Computed values

Ba3Sn2VO9 (space group C2/m) was studied in r2SCAN+U, where its mean atomic volume equals 14 Å³/atom. Sr2LaSbO6 (space group Fm-3m) was studied in r2SCAN shifted to the HSE06 gap, where its direct optical absorption onset E_onset at 10 μm⁻¹ equals 6.73 eV, its absorption coefficient at 589 nm from direct transitions equals 0.00 per μm and its ideal solar cell efficiency for a 0.5 μm thick absorber with direct absorption only equals 0.0 %. Within r2SCAN+rVV10, Ba2InUS6 (space group P21/c) is found to have an average electron effective mass of 1.90 m_0. β-Ta2N(11-2-1) on top of SnSe(111) [Cmcm] was studied in r2SCAN+rVV10 (remark: this method failed a lab check: work of separation), where its interface separation energy equals 2.01 J m-2. Within DFT-HSE06, Rb2ZnNiF6 (space group Fm-3m) is found to have a maximum absolute site-projected moment within Ni spheres of 1.77 μ_B. Within r2SCAN with HSE06 band edges, a magnesium-on-cadmium antisite defect in Mg2CdS3 (space group Fdd2) (in the growth that favours it most) is found to have a defect formation energy E^f for a mid-gap Fermi level of 0.03 eV. Within DFT-HSE06, Co2NiSi3P6 (space group C2) (remark: doubtful) is found to have a calculated smallest direct gap of 0.560 eV. Ca2SrBr6 (space group P-62m) was studied in vdW-DF2, where its mean atomic volume equals 31 Å³/atom. Within DFT-r2SCAN, Mn2CoRhZn4 (space group P4/mmm) (1 + 1 superlattice) is found to have a net spin moment of 1.2 μB per atom. Within DFT (LDA), Ca3WO6 (space group C2/m) (+1.5% uniaxial strain along [100]) is found to have a calculated energy gap of 3.1 eV. Experiment gives unstrained Ca3WO6 (P21/c) a band gap of 3.6 eV (powder, diffuse reflectance). Pd8BiSb2 (space group P-1) was studied in DFT-r2SCAN, where its plasma frequency equals 3.83 eV, its root-mean-square Fermi velocity equals 5.95 ×10⁵ m/s, its ρ·λ equals 20.9 ×10⁻¹⁶ Ω m², its minimum plasma frequency equals 3.18 eV, its ω_p,max equals 4.62 eV and its resistivity–mean free path product along the best axis equals 14.3 ×10⁻¹⁶ Ω m². the Si1−xSnx (x = 0.03125)/Si1−xGex (x = 0.5) interface on Si(001) was studied in HSE06 + spin-orbit coupling, where its ΔE_c (second layer relative to the first layer) equals 0.192 eV, its ΔE_v (first layer relative to the second layer) equals -0.382 eV, its calculated energy gap of the first layer equals 0.971 eV and its calculated energy gap of the second layer equals 0.781 eV. Within r2SCAN with HSE06 band edges, carbon incorporated on the nitrogen sublattice in ordered In0.25Ga0.75N (space group P-43m) (in equilibrium with the phases into which the crystal would decompose) is found to have a defect formation energy ΔH_D,q (q = +1, E_F = E_V) of 3.26 eV, a defect formation energy ΔH_D,q (q = 0, E_F = E_V) of 3.15 eV and a defect formation energy ΔH_D,q (q = -1, E_F = E_V) of 4.40 eV. Sc4NiCu2Ga (space group R-3m) was studied in DFT-r2SCAN, where its average interband ε₂ between 800 and 2500 nm equals 21. CoPd2Al8 (space group C2/m) was studied in DFT-r2SCAN, where its EFG tensor eigenvalue V_zz for Co equals -5.03 ×10²¹ V/m², its cobalt electric field gradient (EFG) asymmetry parameter equals 0.86, its Co quadrupolar coupling constant C_Q (absolute value) equals 51.1 MHz, its highest zero-field quadrupole resonance frequency of the Co nuclei equals 10.1 MHz, its EFG tensor eigenvalue V_zz for Pd equals 4.11 ×10²¹ V/m² and its palladium electric field gradient (EFG) asymmetry parameter equals 0.41. Within WC, a (001)-oriented surface of HfVGe (space group P4/nmm) (14.4 Å film) (remark: doubtful: it includes the strain energy of another functional's geometry) is found to have a surface energy per unit area of 2.4 J m-2.